{"compound": "Y3Au5", "space_group": "P-62m", "method": "DFT (r2SCAN)", "unscreened plasma energy of the conduction electrons [eV]": 3.68, "minimum unscreened plasma energy over polarizations [eV]": 3.33, "lowest-energy plasmon [eV]": 10.73, "plasmonic quality factor −ε_1/ε_2 at 633 nm": 0.31, "percentage of solar radiation absorbed by an opaque slab [%]": 38, "visible light transmittance of a 10 nm film [%]": 37}
{"compound": "YSi3", "space_group": "I4/mmm", "method": "DFT (r2SCAN)", "free-carrier plasma frequency [eV]": 4.2, "root mean square electron velocity on the Fermi surface [×10⁶ m/s]": 0.59, "ω_log [meV]": 20, "Allen–Dynes root-mean-square phonon frequency ω_2 [meV]": 24, "λ⟨(ħω)²⟩ [meV²]": 370, "phonon energy at 50% of the integrated e-ph coupling strength λ [meV]": 20}
{"compound": "ZnAl4", "space_group": "R-3m", "method": "DFT (r2SCAN)", "Drude plasma frequency [eV]": 10.61, "RMS Fermi velocity [×10⁵ m/s]": 14.3, "ρλ [×10⁻¹⁶ Ω m²]": 6.45, "ω_p,min [eV]": 10.49, "max. plasma freq. [eV]": 10.68, "best-axis ρλ [×10⁻¹⁶ Ω m²]": 6.35}
{"compound": "BaHfF6", "space_group": "Cmme", "system": "H_i, in the growth that favours it most", "method": "r2SCAN with HSE06 band edges", "defect formation energy at mid-gap [eV]": 1.14}
{"compound": "Na3CoO2", "space_group": "P42/mnm", "method": "DFT (r2SCAN)", "vib. free energy (50 K) [meV/atom]": 46, "vib. free energy (100 K) [meV/atom]": 44, "vib. free energy (200 K) [meV/atom]": 29, "vib. free energy (298 K) [meV/atom]": 5, "vib. free energy (600 K) [meV/atom]": -108, "vib. free energy (1000 K) [meV/atom]": -316}
{"compound": "NaCrSnS4", "space_group": "Pm", "method": "DFT (r2SCAN)", "DOS-weighted average of E − E_VBM over occupied S 3p states [eV]": -2.22}
{"compound": "Sc2PdIn", "space_group": "P4/mmm", "method": "DFT (r2SCAN)", "imaginary part of the dielectric constant due to interband transitions at 3 eV": 9.0, "imaginary part of the dielectric constant due to interband transitions at 5 eV": 12}
{"compound": "MoPt2-type VNi2", "system": "-1.6% biaxial strain in the (010) plane", "measured": "unstrained VNi2 (Immm): volume 11.57 Å³/atom (diffraction)", "method": "MEAM (force field)", "remark": "doubtful: it relaxed to a cell whose proportions differ from the given one's by over 8%", "mean atomic volume [Å^3/atom]": 11.8}
{"compound": "KPb2Br5", "space_group": "I4/mcm", "method": "r2SCAN+rVV10", "C11 [GPa]": 42.5, "C12 [GPa]": 20.9, "C13 [GPa]": 12.9, "C33 [GPa]": 26.9, "C44 [GPa]": 10.9, "C66 [GPa]": 18.8}
{"compound": "RbCaFe2I8", "space_group": "P1", "method": "r2SCAN+U+rVV10", "convex hull distance ΔE_hull [meV/atom]": 79, "calculated density [g cm⁻³]": 4.23, "E_form (SOC) [eV per atom]": -0.884}
{"compound": "HfO2–crystalline Nb3HfN4 interface, with 2 interfacial O atoms per nm²", "method": "r2SCAN with HSE06 band edges", "remark": "a learned potential made the glass; doubtful", "Schottky barrier height for holes [eV]": 3.617}
{"compound": "Ag2BeSnS4", "space_group": "I-42m", "method": "r2SCAN + SOC", "remark": "The undoped crystal's own electrons and holes change the coefficient by 10 μV/K or more up to 10¹⁹ per cm³ at 900 K, and the second set's often at heavier doping and lower temperature too. Those values, of which some even have their sign reversed, hang on the gap, and on giving electrons and holes the same relaxation time. r2SCAN usually makes a gap too narrow. HSE06 gives these bands a gap of 1.45 eV", "thermopower S (undoped, T = 600 K) [uV/K]": -429, "thermopower S (undoped, T = 900 K) [uV/K]": -306}
{"compound": "RhPd2Cu5", "space_group": "Fmmm", "system": "Pt_Rh, 1 in 4", "method": "DFT (LDA)", "D(E) averaged from about 0.4 eV below to about 0.4 eV above E_F [states/eV per atom]": 0.850}
{"compound": "KGd(CO3)2", "space_group": "C2/c", "method": "DFT (r2SCAN)", "electron DOS mass m_de [m_e]": 43, "300 K effective density of conduction-band states N_C [cm⁻³]": 7.1e+21, "energy separation to the next conduction band of the same spin [eV]": 0.01, "effective hole mass [m_e]": 4.0, "density of states effective mass of holes [m_e]": 5.5, "VB effective density of states at room temperature [cm⁻³]": 3.2e+20}
{"compound": "ordered EuGe0.75Si0.25", "space_group": "Pmm2", "method": "DFT (r2SCAN)", "minimum germanium–silicon bond distance d_min [angstrom]": 2.53, "first-neighbor distance r(Ge–Ge) [angstrom]": 2.58, "minimum europium–germanium bond distance d_min [angstrom]": 3.15, "minimum europium–silicon bond distance d_min [angstrom]": 3.16}
{"compound": "MgSn(AsO4)2", "space_group": "C2/m", "method": "DFT (r2SCAN)", "per-atom electron population of the occupied Sn(5s) states": 0.6, "DOS-weighted average of E − E_VBM over occupied Sn 5s states [eV]": -7.77, "per-atom electron population of the occupied Sn(5p) states": 0.9, "DOS-weighted average of E − E_VBM over occupied Sn 5p states [eV]": -5.28, "per-atom electron population of the occupied As(4s) states": 0.5, "DOS-weighted average of E − E_VBM over occupied As 4s states [eV]": -9.04}
{"compound": "Sr2ZnO3", "space_group": "Pnma", "system": "+2% biaxial strain in the (100) plane", "method": "DFT (r2SCAN)", "unit cell dimension a [angstrom]": 7.104, "lattice parameter b [angstrom]": 3.555, "cell length c [angstrom]": 14.20, "calculated density [g cm⁻³]": 5.347, "⟨d_NN⟩ [angstrom]": 2.168, "min. O–1NN distance [angstrom]": 1.953}
{"compound": "OsBr6Cl", "space_group": "C2/c", "method": "r2SCAN+rVV10", "size of the spin moment per osmium atom with spin-orbit interaction included [Bohr magnetons]": 1.39}
{"compound": "Sc4SbP2S", "space_group": "Cmmm", "method": "LAK", "D(E) averaged from about 0.4 eV below to about 0.4 eV above E_F [states/eV per atom]": 0.266}
{"compound": "Rb2NaMnF6", "space_group": "I4/mmm", "method": "r2SCAN+U and HSE06", "largest ω_LO among the polar modes [cm⁻¹]": 614}
{"compound": "CuAu-type NiPt", "system": "Ag_Ni, 12.5% Ag", "method": "DFT (r2SCAN)", "D(E) averaged from about 0.4 eV below to about 0.4 eV above E_F [states/eV per atom]": 0.952, "electron spin polarization in an energy window around E_F [%]": -58.21, "net spin magnetisation per cell [Bohr magnetons]": 9.429, "maximum site-projected spin moment [Bohr magnetons]": 1.019}
{"compound": "CsKPuBr6", "space_group": "Cc", "method": "r2SCAN+U", "net magnetization [T]": 0.14}
{"compound": "Pt3TiO8", "space_group": "R-3m", "method": "optB86b-vdW", "formation enthalpy [eV per atom]": -1.14}
{"compound": "EuTiO3", "space_group": "Pm-3m", "measured": "C44 116.3 GPa (cubic perovskite, single crystal, 288 K, resonant ultrasound spectroscopy)", "method": "DFT-PBE", "elastic stiffness constant C33 [GPa]": 326, "elastic stiffness constant C44 [GPa]": 92.5, "elastic stiffness constant C66 [GPa]": 92.5}
{"compound": "LaVO2(IO3)4·H2O", "space_group": "P21", "method": "DFT (r2SCAN)", "calculated direct band gap [eV]": 3.13, "calculated SOC-corrected band gap [eV]": 3.10}
{"compound": "stannite Cu2CdSiTe4", "space_group": "I-42m", "system": "Cl substituting for Te, 1 in 16", "method": "DFT (r2SCAN)", "net spin magnetisation per cell [Bohr magnetons]": 1, "maximum site-projected spin moment [Bohr magnetons]": 0.300}
{"compound": "GeSbTe", "space_group": "P3m1", "system": "temperature: 300, bands: hse06, carriers: electrons, doping: 19", "method": "AMSET without the carriers' screening of phonons (r2SCAN's bands fitted to HSE06's, with spin-orbit coupling)", "n-type Seebeck coefficient S (10¹⁹ cm⁻³, 300 K, AMSET) [uV/K]": -201, "n-type PF_max at room temperature (AMSET, best axis) [μW/(cm K²)]": 77.9, "thermoelectric power factor (PF) anisotropy ratio, best/worst axis, with electron doping optimised for the best axis (AMSET, T = 300 K)": 1.3}
{"compound": "CoGa3", "space_group": "P42/mnm", "system": "dilute Sn solute", "method": "DFT (r2SCAN)", "remark": "it replaces Ga", "E_sol at the solubility limit [eV]": 0.60, "relaxation volume ΔV_rel [Å³ per solute atom]": 4.3}
{"compound": "LaY3In4", "space_group": "Pmma", "method": "DFT (r2SCAN)", "μ_La [Bohr magnetons]": 0.12}
{"compound": "Sc3SnO (100) surface", "space_group": "P4/mbm", "system": "12.3 Å film", "method": "SevenNet-l3i5 (machine-learned potential)", "remark": "doubtful", "γ_surf [J m-2]": 1.25}
{"compound": "Nb6WBi", "space_group": "Pm-3", "method": "DFT (r2SCAN)", "formation enthalpy [eV per atom]": -0.01}
{"compound": "V5Te4", "space_group": "C2/m", "method": "DFT (r2SCAN)", "K_0 [GPa]": 52}